Computed values

Formula; Symmetry; Case; Functional; Remark; Highest zone-center phonon [cm⁻¹]; lab value
As4Ga5Sb; R3m; -; GFN1-xTB (tight binding); without LO-TO splitting; 244; -
Cd2HgSe2Te; P3m1; -; MACE-MPA-0 (machine-learned potential); without LO-TO splitting; 168; -
Al3Ga2P8Sc3; Cmm2; -; PET-OMAD-S (machine-learned potential); without LO-TO splitting; 435; -
Al4AsSb3; Amm2; at 2 GPa; DFT (PBEsol); without LO-TO splitting; 359; -
HfS3; P2_1/m; +5.4% shear strain between [100] and [010]; MACE-MPA-0+D3(BJ) (machine-learned potential); without LO-TO splitting; 482; unstrained HfS3 (P21/m): highest zone-centre phonon 527 cm⁻¹ (298 K, Ag mode, Raman)
AsB6P3Sb2; P3m1; -; PET-MAD-S 1.6 (machine-learned potential); without LO-TO splitting; 806; -
NaCl-type HNa; -; -; DFT (r2SCAN); without LO-TO splitting; 540; highest zone-centre phonon 500.3 cm⁻¹ (powder, zone-centre TO phonon)
LiCuInAlTe4; I-4; -; DFT (PBEsol); without LO-TO splitting; 369; -
GeLu4O14Si3; R-3m; -; MACE-MPA-0 (machine-learned potential); without LO-TO splitting; 783; -
BeP2N4; R-3; -; DFT (r2SCAN); without LO-TO splitting; 1190; -
HfMnPdRh; F-43m; -; DFT (r2SCAN); without LO-TO splitting; 195; -
TaPd6Bi; P4/mmm; -; DFT (PBEsol); without LO-TO splitting; 210; -
CaLa2MoO6; P2_1/c; -; r²SCAN+U; without LO-TO splitting; 664; -
ZrIr; Cmcm; -; DFT (r2SCAN); without LO-TO splitting; 235; -
LaRhGa3; I4mm; -; hybrid DFT (HSE06); without LO-TO splitting; 233; -
L12 Ir3V; -; +3% uniaxial strain along [001]; DFT (r2SCAN); without LO-TO splitting; 184; -
Ca2CrO7V; Cm; -; r²SCAN+U; without LO-TO splitting; 923; -
Sn2PtSSe5; P3m1; at 4 GPa; r²SCAN+rVV10; without LO-TO splitting; 316; -
CrFe2Pd2; I4/mmm; at 1.5 GPa; PET-OMat-S (machine-learned potential); without LO-TO splitting; 252; -
AlIrMnNb; F-43m; -; hybrid DFT (HSE06); without LO-TO splitting; 322; -
MgSSe4Zn4; R3m; at 1.5 GPa; DFT (r2SCAN); without LO-TO splitting; 350; -
Cu3Pt; R-3m; -; DFT (PBEsol); without LO-TO splitting; 259; -
Ag2AlLa2Si; P3m1; -; PET-OMat-S (machine-learned potential); without LO-TO splitting; 255; -
Ba2GeZn; Amm2; -; DFT (PBEsol); without LO-TO splitting; 161; -